Calculated properties

| compound | space group | system | functional | result | lab value |
|---|---|---|---|---|---|
| Sc₂Co | I4/mcm, No. 140 | - | DFT-PBE | density 4.42 g/cm³; energy above competing phases 17 meV/atom; cohesive energy 4.68 eV/atom; states at Fermi level 1.23 per eV per atom | - |
| CaAlGe | P-6m2 | - | r²SCAN+rVV10 | density 3.42 g/cm³; energy above competing phases 44 meV/atom; cohesive energy 3.87 eV/atom; states at Fermi level 0.33 per eV per atom | - |
| WBe₂ | Fd3̄m, No. 227 | - | DFT-PBE | density 10.67 g/cm³; energy above competing phases -230 meV/atom; cohesive energy 5.59 eV/atom; states at Fermi level 0.11 per eV per atom | WBe2 (P63/mmc): density = 10.744 g/cm³ (X-ray density) |
| CaBe₂O₃ | Aea2, No. 41 | - | DFT (r2SCAN) | density 3.21 g/cm³; energy above competing phases 82 meV/atom; cohesive energy 6.01 eV/atom | - |
| Rb₃W₂I₉ | R3m, No. 160 | - | r²SCAN+rVV10 | density 5.42 g/cm³; energy above competing phases 61 meV/atom; cohesive energy 3.09 eV/atom | - |
| NaReO₃ | Pm3̄m, No. 221 | - | DFT-PBEsol | density 7.56 g/cm³; states at Fermi level 0.30 per eV per atom | - |
| ScRuB₄ | Cmmm, No. 65 | - | DFT-PBE | density 5.53 g/cm³; energy above competing phases -58 meV/atom; cohesive energy 6.60 eV/atom; states at Fermi level 0.22 per eV per atom | - |
| GdCoGa₂ | Cmmm, No. 65 | - | DFT (r2SCAN) | density 8.10 g/cm³; energy above competing phases 50 meV/atom; cohesive energy 4.11 eV/atom; states at Fermi level 0.56 per eV per atom | - |
| Zr₇Zn | Fmm2, No. 42 | - | DFT-PBEsol | density 6.88 g/cm³; states at Fermi level 1.05 per eV per atom | - |
| Cs₅BiO₅ | P1, No. 1 | no spin | DFT (r2SCAN) | density 5.56 g/cm³; cohesive energy 3.16 eV/atom | - |
| CsH₄F₅ | Fdd2, No. 43 | - | DFT (r2SCAN) | density 2.68 g/cm³; cohesive energy 3.44 eV/atom | - |
| CsB₆ | Pm3̄m, No. 221 | - | DFT-PBE | density 3.99 g/cm³; energy above competing phases 169 meV/atom; cohesive energy 5.29 eV/atom; states at Fermi level 0.27 per eV per atom | - |
| Sr2CuZn2P3 | P63/mmc | - | DFT (r2SCAN) | density 4.67 g/cm³; energy above competing phases -2 meV/atom; cohesive energy 3.46 eV/atom | - |
| Fr₂CdSnPo₄ | C2/c, No. 15 | - | r²SCAN+rVV10 | density 6.87 g/cm³; energy above competing phases 21 meV/atom | - |
| Ba₂LaAs₂ | R3̄m, No. 166 | - | r²SCAN+rVV10 | density 4.46 g/cm³; cohesive energy 4.31 eV/atom; states at Fermi level 0.323 per eV per atom | - |
| BeAlBO₄ | I2₁2₁2₁, No. 24 | - | DFT (r2SCAN) | density 3.34 g/cm³; energy above competing phases 122 meV/atom; cohesive energy 6.41 eV/atom | - |
| CuCN | P6₃mc, No. 186 | - | DFT (r2SCAN) | density 4.20 g/cm³; energy above competing phases 430 meV/atom; cohesive energy 5.01 eV/atom | CuCN (phase not stated): density = 2920 kg/m³ (298 K) |
| PbGeTa₂S₄ | P3̄m1, No. 164 | - | DFT (r2SCAN) | density 7.70 g/cm³; cohesive energy 5.19 eV/atom; states at Fermi level 0.302 per eV per atom | - |
| KMn2AsTe | I4mm | - | r²SCAN+rVV10 | density 4.51 g/cm³; cohesive energy 3.43 eV/atom | - |
| WB | P-6m2 | no spin | DFT-PBE | density 14.01 g/cm³; cohesive energy 7.24 eV/atom; states at Fermi level 0.88 per eV per atom | WB (I41/amd): density = 15.2 g/cm³ (298 K); WB (tetragonal, I41/amd): cohesive energy = 7.73 eV per atom (atomization energy from thermochemical data at 298 K) |
| ReCo₂Pd₂ | P6₃/mmc, No. 194 | - | DFT (r2SCAN) | density 12.79 g/cm³; energy above competing phases 91 meV/atom; cohesive energy 4.98 eV/atom; states at Fermi level 0.58 per eV per atom | - |
| defect pyrochlore AgSbO₃ | - | - | DFT (r2SCAN) | density 6.78 g/cm³; energy above competing phases -54 meV/atom; cohesive energy 3.94 eV/atom | - |
| K2NiF4-type Rb₂MgF₄ | - | - | DFT (r2SCAN) | density 3.98 g/cm³; cohesive energy 4.33 eV/atom | - |
| ScCu₂Al | Fm3̄m, No. 225 | - | DFT-PBEsol | density 5.730 g/cm³; mean distance to the nearest neighbour 2.656 Å; lattice constant a 6.133 Å; mean distance from the Sc site to its 8 nearest neighbours 2.656 Å | a = 6.199 Å |
| Li2BeF4 | Cmcm | - | r²SCAN+rVV10 | density 1.80 g/cm³; energy above competing phases 61 meV/atom; cohesive energy 4.82 eV/atom | - |
| Pd(OH)2 | C2 | - | DFT (r2SCAN) | density 5.18 g/cm³; energy above competing phases 52 meV/atom; cohesive energy 3.70 eV/atom | - |
| KSiON | Pca21 | - | DFT (r2SCAN) | density 2.99 g/cm³; energy above competing phases -51 meV/atom; cohesive energy 5.17 eV/atom | - |
| SrZn₂N₂ | Pnma, No. 62 | - | DFT (r2SCAN) | density 6.22 g/cm³; energy above competing phases 44 meV/atom; cohesive energy 3.25 eV/atom | - |
| NiSn(BO₃)₂ | R3̄, No. 148 | - | r²SCAN+U | density 5.17 g/cm³; energy above competing phases -33 meV/atom | - |
| WSSe | P6̄m2, No. 187 | - | PBE+D3(BJ) | density 8.781 g/cm³; mean distance to the nearest neighbour 2.473 Å; lattice constant a 3.214 Å; lattice constant c 12.46 Å; mean distance from the W site to its 6 nearest neighbours 2.473 Å | - |
| SBr₂ | R3̄, No. 148 | - | r²SCAN+D4 | density 3.44 g/cm³; energy above competing phases 92 meV/atom | - |
| TlTaB2O6 | Ama2 | - | DFT (r2SCAN) | density 5.96 g/cm³; energy above competing phases 7 meV/atom; cohesive energy 6.49 eV/atom | - |